{"formula": "CaLa2MgCo", "sg": "P4/mmm", "xc": "r2SCAN", "atomic volume [Å3/atom]": 30.3}
{"formula": "PbSnCdSe₃", "sg": "Imm2", "xc": "GW (G0W0 from r2SCAN)", "calculated energy band gap [eV]": 0.36}
{"formula": "MgCr₃(SO₄)₆", "sg": "R3", "xc": "r2SCAN+U", "electric field gradient (EFG) Vzz at magnesium nuclei [×10²¹ V/m²]": 0.145, "EFG asymmetry (Mg)": 0.00, "unsigned quadrupole coupling constant (QCC) of Mg [MHz]": 0.700, "Mg NQR frequency ν_NQR (highest line) [MHz]": 0.210}
{"formula": "Sc₆P₂OS₃", "sg": "C2/m", "xc": "r2SCAN", "C11 [GPa]": 204, "C12 [GPa]": 40.5, "C13 [GPa]": 47.2, "C22 [GPa]": 202, "C23 [GPa]": 79.3, "C33 [GPa]": 195}
{"formula": "β-SrCN₂", "sg": "R3̄m", "case": "lithium-on-strontium substitution (Li_Sr)", "xc": "r2SCAN with HSE06 band edges", "remark": "further charges may be stable", "photoluminescence linewidth at 300 K for recombination of a conduction-band electron with the defect in charge state 0 [eV]": 0.56}
{"formula": "TbCd₃(0001) surface", "sg": "P6₃/mmc", "xc": "r2SCAN", "surface energy [J/m2]": 0.88}
{"formula": "rock salt ScN", "xc": "PET-OMat-S (machine-learned potential)", "atomic volume [Å3/atom]": 11.5, "measured": "volume 11.39 Å³/atom (diffraction)"}
{"formula": "La₄GaSn₃", "sg": "Pmm2", "xc": "r2SCAN", "unsigned on-site spin magnetic moment (La, w/ SOC) [μ_B]": 0.16}